| formula | symmetry | theory | result | measured |
|---|---|---|---|---|
| LaPt4GaAl2 | R-3m | r2SCAN | energy above hull 69 meV/atom; cohesive energy 5.63 eV/atom; states at Fermi level 0.24 per eV per atom; unenhanced Sommerfeld coefficient 4.48 mJ/(mol K²); density 12.15 g/cm³; formation energy with spin-orbit coupling -1.015 eV/atom | - |
| NbAuAl2 | P4/mmm, no. 123 | r2SCAN | energy above hull 38 meV/atom; cohesive energy 4.71 eV/atom; states at Fermi level 0.30 per eV per atom; unenhanced Sommerfeld coefficient 2.80 mJ/(mol K²); density 8.87 g/cm³; formation energy with spin-orbit coupling -0.474 eV/atom | - |
| Cu2IBr4 | P1, no. 1 | r2SCAN+rVV10 | energy above hull 115 meV/atom; cohesive energy 2.48 eV/atom; states at Fermi level 0.23 per eV per atom; unenhanced Sommerfeld coefficient 3.78 mJ/(mol K²); density 4.70 g/cm³; formation energy with spin-orbit coupling -0.247 eV/atom | - |
| nickel monosilicide (NiSi) | C2/m, no. 12 | r2SCAN | energy above hull 80 meV/atom; cohesive energy 5.06 eV/atom; states at Fermi level 0.29 per eV per atom; unenhanced Sommerfeld coefficient 1.36 mJ/(mol K²); density 6.02 g/cm³ | NiSi (B31 (MnP type), Pnma): density 5.86 g/cm³; NiSi (Pnma): Sommerfeld coefficient 1.73 mJ/(mol K²) |
| RbAgPuSeS2 | P21/m | r2SCAN+rVV10 | energy above hull 18 meV/atom; cohesive energy 4.12 eV/atom; states at Fermi level 0.33 per eV per atom; unenhanced Sommerfeld coefficient 4.62 mJ/(mol K²); density 5.88 g/cm³; formation energy with spin-orbit coupling -1.372 eV/atom | - |
| ThInH | Cmcm | r2SCAN | energy above hull 0.0 meV/atom; cohesive energy 4.11 eV/atom; states at Fermi level 0.30 per eV per atom; unenhanced Sommerfeld coefficient 2.10 mJ/(mol K²); density 9.66 g/cm³; formation energy with spin-orbit coupling -0.559 eV/atom | - |
| Mg3Pt | P63cm | r2SCAN | energy above hull 0.0 meV/atom; cohesive energy 3.32 eV/atom; states at Fermi level 0.46 per eV per atom; unenhanced Sommerfeld coefficient 4.28 mJ/(mol K²); density 5.92 g/cm³; formation energy with spin-orbit coupling -0.607 eV/atom | formation enthalpy -215.6 kJ/mol (powder, 298 K, solution calorimetry) |
| CaMnNb2N4 | Cmcm, no. 63 | r2SCAN | energy above hull 59 meV/atom; cohesive energy 5.79 eV/atom; states at Fermi level 0.06 per eV per atom; unenhanced Sommerfeld coefficient 1.12 mJ/(mol K²); density 6.08 g/cm³ | - |
| Ti2CoRh | P4/mmm | r2SCAN | energy above hull 14 meV/atom; cohesive energy 5.48 eV/atom; states at Fermi level 0.75 per eV per atom; unenhanced Sommerfeld coefficient 7.12 mJ/(mol K²); density 7.55 g/cm³ | - |
| Zr2GaBi3 | P-4m2, no. 115 | r2SCAN | energy above hull 49 meV/atom; cohesive energy 3.89 eV/atom; states at Fermi level 0.40 per eV per atom; unenhanced Sommerfeld coefficient 5.58 mJ/(mol K²); density 9.94 g/cm³; formation energy with spin-orbit coupling -0.359 eV/atom | - |
| Mg6Pt5 | Cmmm, no. 65 | r2SCAN | energy above hull 39 meV/atom; cohesive energy 4.35 eV/atom; states at Fermi level 0.30 per eV per atom; unenhanced Sommerfeld coefficient 7.8 mJ/(mol K²); density 10.13 g/cm³; formation energy with spin-orbit coupling -0.792 eV/atom | - |
| Mo2Mn4Al3C3 | C2/c, no. 15 | r2SCAN | energy above hull 67 meV/atom; cohesive energy 4.98 eV/atom; states at Fermi level 0.52 per eV per atom; unenhanced Sommerfeld coefficient 14.8 mJ/(mol K²); density 6.14 g/cm³ | - |
| Ag4TeS | Imma | r2SCAN | energy above hull 53 meV/atom; cohesive energy 2.85 eV/atom; states at Fermi level 0.012 per eV per atom; unenhanced Sommerfeld coefficient 0.18 mJ/(mol K²); density 7.37 g/cm³; formation energy with spin-orbit coupling -0.056 eV/atom | Ag4TeS (cervelleite, P21/c): density 8.53 g/cm³ (X-ray density) |
| HfFe6P4 | P-6m2, no. 187 | r2SCAN | energy above hull 40 meV/atom; cohesive energy 4.86 eV/atom; states at Fermi level 0.18 per eV per atom; unenhanced Sommerfeld coefficient 4.8 mJ/(mol K²); density 8.15 g/cm³; formation energy with spin-orbit coupling -0.510 eV/atom | - |
| ZrAgInGa | Pmmm | r2SCAN | energy above hull 61 meV/atom; cohesive energy 3.80 eV/atom; states at Fermi level 0.31 per eV per atom; unenhanced Sommerfeld coefficient 2.96 mJ/(mol K²); density 8.31 g/cm³ | - |
| Cs2At2Cl5 | C2/m, no. 12 | r2SCAN+rVV10 | energy above hull 79 meV/atom; states at Fermi level 0.30 per eV per atom; unenhanced Sommerfeld coefficient 6.39 mJ/(mol K²); density 4.39 g/cm³; formation energy with spin-orbit coupling -1.324 eV/atom | - |
| Fe2CoZnC | C2/m, no. 12 | r2SCAN | energy above hull 219 meV/atom; cohesive energy 4.51 eV/atom; states at Fermi level 0.37 per eV per atom; unenhanced Sommerfeld coefficient 4.40 mJ/(mol K²); density 7.48 g/cm³ | - |
| PdCuAg | Cmcm, no. 63 | r2SCAN | energy above hull 49 meV/atom; cohesive energy 3.67 eV/atom; states at Fermi level 0.28 per eV per atom; unenhanced Sommerfeld coefficient 1.98 mJ/(mol K²); density 10.53 g/cm³ | - |
| CaNiAs2 | P4/nmm, no. 129 | r2SCAN | energy above hull 48 meV/atom; cohesive energy 3.87 eV/atom; states at Fermi level 0.52 per eV per atom; unenhanced Sommerfeld coefficient 4.88 mJ/(mol K²); density 5.39 g/cm³ | - |
| Ca2YAu3 | Cmmm, no. 65 | r2SCAN | energy above hull 29 meV/atom; cohesive energy 3.95 eV/atom; states at Fermi level 0.58 per eV per atom; unenhanced Sommerfeld coefficient 8.22 mJ/(mol K²); density 9.04 g/cm³; formation energy with spin-orbit coupling -0.874 eV/atom | - |
| CuGaCr4Se8 | F-43m, no. 216 | r2SCAN | energy above hull 0.0 meV/atom; cohesive energy 3.71 eV/atom; states at Fermi level 0.012 per eV per atom; unenhanced Sommerfeld coefficient 0.4 mJ/(mol K²); density 5.59 g/cm³ | - |
| Y3Ir2In4 | P-6, no. 174 | r2SCAN | energy above hull 0.0 meV/atom; cohesive energy 4.79 eV/atom; states at Fermi level 0.57 per eV per atom; unenhanced Sommerfeld coefficient 12.15 mJ/(mol K²); density 9.08 g/cm³; formation energy with spin-orbit coupling -0.763 eV/atom | - |
| Y6Bi3SbAs2 | C2/m, no. 12 | r2SCAN+rVV10 | energy above hull 29 meV/atom; cohesive energy 4.94 eV/atom; states at Fermi level 0.13 per eV per atom; unenhanced Sommerfeld coefficient 3.6 mJ/(mol K²); density 6.95 g/cm³; formation energy with spin-orbit coupling -1.380 eV/atom | - |
| Zr6Rh5Zn | Immm | r2SCAN | energy above hull 76 meV/atom; cohesive energy 5.94 eV/atom; states at Fermi level 0.66 per eV per atom; unenhanced Sommerfeld coefficient 18.6 mJ/(mol K²); density 8.70 g/cm³ | - |